DFT results

| formula | symmetry | theory | E$_{em}$(Mn²⁺) [eV] |
|---|---|---|---|
| SrZn2O3 | Immm | a hybrid's calculation of manganese's light (HSE06 ΔSCF on r²SCAN+U's structure, scaled to measurement) | 1.536 |
| Ca2P2S6 | P21/c | a hybrid's calculation of manganese's light (HSE06 ΔSCF on r²SCAN+U's structure, scaled to measurement) | 1.61 |
| titanite-type CaAlSiO$_4$F | - | a hybrid's calculation of manganese's light (HSE06 ΔSCF on r²SCAN+U's structure, scaled to measurement) | 1.998 |
| MgAl$_2$GeN$_4$ | No. 121 | a hybrid's calculation of manganese's light (HSE06 ΔSCF on r²SCAN+U's structure, scaled to measurement) | 2.044 |
| Ca$_3$HfSi$_2$O$_9$ | No. 14 | a hybrid's calculation of manganese's light (HSE06 ΔSCF on r²SCAN+U's structure, scaled to measurement) | 2.11 |
| Ca$_2$BiO$_2$(AsO$_4$) | No. 36 | a hybrid's calculation of manganese's light (HSE06 ΔSCF on r²SCAN+U's structure, scaled to measurement) | 1.93 |
| TlCdClF$_2$ | No. 99 | a hybrid's calculation of manganese's light (HSE06 ΔSCF on r²SCAN+U's structure, scaled to measurement) | 2.18 |
| K2ZnF4 | I4/mmm | a hybrid's calculation of manganese's light (HSE06 ΔSCF on r²SCAN+U's structure, scaled to measurement) | 2.056 |
| potassium silver zinc chloride (KAg$_3$Zn$_2$Cl$_8$) | No. 215 | a hybrid's calculation of manganese's light (HSE06 ΔSCF on r²SCAN+U's structure, scaled to measurement) | 2.39 |
| copper zinc aluminum sulfide (CuZn$_2$AlS$_4$) | No. 121 | a hybrid's calculation of manganese's light (HSE06 ΔSCF on r²SCAN+U's structure, scaled to measurement) | 2.082 |